alpha-O₂Se
functional: optB88-vdW
atomic volume: 15.1 A^3/atom
experiment: volume 14.58 Å³/atom (139 K, diffraction)

K₂Na₂S₃SeZr [Cm]
functional: r2SCAN
remark: doubtful
directional harmonic mean hole mass ⟨1/m_h*⟩⁻¹: 3.784 mₑ

YScCmSbO7 [Imma], 121Sb Mössbauer spectrum
functional: r2SCAN
Sb isomer shift relative to InSb: 8.14 mm/s
signed quadrupole coupling constant (QCC) of Sb: -4.96 mm/s
principal EFG component V_zz at the Sb site: 11.3 ×10²¹ V/m²
η of the EFG at Sb: 0.31

Li₂O₈PdS₂ [P1̄]
functional: r2SCAN shifted to the HSE06 gap
photon energy hν at the 1 per micron onset of direct absorption: 4.02 eV
calculated onset energy in excess of the band gap E_g: 0.35 eV
photon energy hν at the 10 per micron onset of direct absorption: 4.09 eV
linear absorption coefficient (direct transitions, 589 nm): 0.00 per μm
η_max of an ideal 0.5 μm thick solar cell (direct transitions only): 0.3 %

Ni₅Si₃ [P6₃/mcm]
functional: r2SCAN
average volume of nickel atoms by Bader partitioning: 11.3 Å^3
average volume of silicon atoms by Bader partitioning: 10.8 Å^3

AlHfZn [Imma]
functional: r2SCAN
heat of formation: -0.44 eV atom⁻¹

Ru4Cu3NiP4 [P-43m], on the lattice of Ru4NiPd3P4
functional: PBEsol
lowest zone-center optical phonon frequency (negative if imaginary): 93.24 cm^-1

Nb3W2B6 [Cmmm]
functional: r2SCAN
bare intraband plasma frequency ħω_p: 5.47 eV
smallest principal value of unscreened ħω_p: 4.70 eV
lowest plasmon frequency: 23.93 eV
−Re(ε)/Im(ε) at a wavelength of 633 nm: 0.23
opaque-surface solar absorptance α_sol: 36 %
T_vis of a 10 nm film: 27 %

AgI₄KLi₂ [I4̄2m]
functional: r2SCAN+rVV10
average K Bader charge: 0.83 e
average Li Bader charge: 0.91 e
average Ag Bader charge: 0.32 e
average I Bader charge: -0.74 e

Nb₅Te₄ [I4/m], Te 3d5/2
functional: HSE06
binding energy relative to the Fermi level: 570.64 eV

NbS₃SeW [Pm], atomically thin sheet, 1 layer
functional: r2SCAN+D3(BJ)
cleavage energy E_cl: 0.49 J/m²

La₂RhZn [P2₁/m]
functional: r2SCAN
net magnetization: 0.00 μB/atom

CaGeMg [P6̄2m], n-type carriers
functional: HSE06+SOC
maximum PF/τ at 300 K: 29 ×10¹⁰ W/(m K² s)
maximum PF/τ at 600 K: 65 ×10¹⁰ W/(m K² s)
maximum PF/τ at 900 K: 92 ×10¹⁰ W/(m K² s)

Ca8AuB5N10 [P4/mmm], neutral N vacancy, N-rich
functional: r2SCAN
ΔE_f: 1.89 eV

Cl₅Cs₃Mn [I4/mcm]
functional: r2SCAN+U+rVV10
energy above hull (E_hull): 18 meV per atom
calculated density: 3.44 g/cm³
experiment: density 3.35 g/cm³ (Cs3CoCl5 type, directly measured)

InGa3As4 [P-43m]
functional: HSEsol
atomic volume: 23.6 A^3/atom